Computed values

- HfWO4 (C2/m): PET-OMat-S (machine-learned potential) Voigt–Reuss–Hill shear modulus 45.23 GPa, E_Hill 124.2 GPa, isotropic Poisson ratio (VRH) 0.373, aggregate compressional wave velocity V_P 5.279 km s⁻¹, speed of sound (shear waves, polycrystal) 2.374 km s⁻¹, Debye temperature from elastic wave velocities 325.4 K
- tetragonal Rh3Hf2 (I4/mmm, tetragonal): PET-MAD-S 1.6 (machine-learned potential) Voigt–Reuss–Hill shear modulus 47.67 GPa, E_Hill 130.8 GPa, isotropic Poisson ratio (VRH) 0.372, aggregate compressional wave velocity V_P 4.196 km s⁻¹, speed of sound (shear waves, polycrystal) 1.892 km s⁻¹, Debye temperature from elastic wave velocities 249.0 K
- Y5TaNbO12 (C2): MACE-MPA-0 (machine-learned potential) Voigt–Reuss–Hill shear modulus 60.37 GPa, E_Hill 159.0 GPa, maximum phonon frequency at Γ (simulation cell) 674.3 cm-1, mixing enthalpy with respect to C2/m Y5Nb2O12 and C2/m Y5Ta2O12 -7.057 meV per atom, isotropic Poisson ratio (VRH) 0.317, aggregate compressional wave velocity V_P 6.232 km s⁻¹
- tetragonal ZrHfCB (P4/mmm, tetragonal): PET-OMAD-S (machine-learned potential) Voigt–Reuss–Hill shear modulus 118.0 GPa, E_Hill 292.5 GPa, single-crystal elastic constant C11 328.7 GPa, single-crystal elastic constant C12 155.0 GPa, single-crystal elastic constant C13 71.61 GPa, single-crystal elastic constant C33 431.4 GPa
- orthorhombic Cu7Pt5 (Cmmm, orthorhombic): EAM (force field) Voigt–Reuss–Hill shear modulus 46.12 GPa, E_Hill 127.0 GPa, isotropic Poisson ratio (VRH) 0.377, aggregate compressional wave velocity V_P 3.871 km s⁻¹, speed of sound (shear waves, polycrystal) 1.718 km s⁻¹, Debye temperature from elastic wave velocities 248.2 K
- orthorhombic Al5NiMoTi (Pmm2, orthorhombic): PET-OMat-S (machine-learned potential) Voigt–Reuss–Hill shear modulus 82.12 GPa, E_Hill 202.3 GPa, isotropic Poisson ratio (VRH) 0.232, aggregate compressional wave velocity V_P 7.049 km s⁻¹, speed of sound (shear waves, polycrystal) 4.165 km s⁻¹, Debye temperature from elastic wave velocities 559.6 K
- monoclinic TiNb2HfO8 (P2/m, monoclinic): MACE-MPA-0 (machine-learned potential) Voigt–Reuss–Hill shear modulus 75.62 GPa, E_Hill 201.7 GPa, isotropic Poisson ratio (VRH) 0.334, aggregate compressional wave velocity V_P 6.998 km s⁻¹, speed of sound (shear waves, polycrystal) 3.495 km s⁻¹, Debye temperature from elastic wave velocities 508.9 K
- Ca6SiGeO2 (P4/mmm): SevenNet-l3i5 (machine-learned potential) Voigt–Reuss–Hill shear modulus 37.90 GPa, E_Hill 96.32 GPa, single-crystal elastic constant C11 120.1 GPa, single-crystal elastic constant C12 44.99 GPa, single-crystal elastic constant C13 44.91 GPa, single-crystal elastic constant C33 119.7 GPa
- cubic Fe3Si (Fm-3m, cubic): MACE-MPA-0 (machine-learned potential) Voigt–Reuss–Hill shear modulus 86.82 GPa, E_Hill 227.1 GPa, single-crystal elastic constant C11 268.2 GPa, single-crystal elastic constant C12 161.3 GPa, single-crystal elastic constant C44 120.2 GPa, isotropic Poisson ratio (VRH) 0.308; vs experiment: shear modulus = 88 GPa (experimental value quoted from Rausch and Kayser), Young's modulus = 203.07 GPa, C11 = 232 GPa (single crystal, 293 K, ultrasonic), C12 = 156 GPa (single crystal, 293 K, ultrasonic), C44 = 135 GPa (single crystal, 293 K, ultrasonic)
- HgMg3S3Se (R3m): PET-OMAD-S (machine-learned potential) Voigt–Reuss–Hill shear modulus 15.03 GPa, E_Hill 41.23 GPa, single-crystal elastic constant C11 79.19 GPa, single-crystal elastic constant C12 44.52 GPa, single-crystal elastic constant C13 38.26 GPa, single-crystal elastic constant C33 82.02 GPa
- hexagonal PbMg7 (P-6m2, hexagonal): MACE-MPA-0 (machine-learned potential) Voigt–Reuss–Hill shear modulus 14.79 GPa, E_Hill 39.11 GPa, single-crystal elastic constant C11 54.47 GPa, single-crystal elastic constant C12 26.75 GPa, single-crystal elastic constant C13 26.23 GPa, single-crystal elastic constant C33 62.91 GPa
- hexagonal Al3CuTiSc (P-6m2, hexagonal), m/n superlattice, m = 2, n = 2: MACE-MPA-0 (machine-learned potential) Voigt–Reuss–Hill shear modulus 62.82 GPa, E_Hill 152.2 GPa, isotropic Poisson ratio (VRH) 0.211, aggregate compressional wave velocity V_P 6.542 km s⁻¹, speed of sound (shear waves, polycrystal) 3.959 km s⁻¹, Debye temperature from elastic wave velocities 512.9 K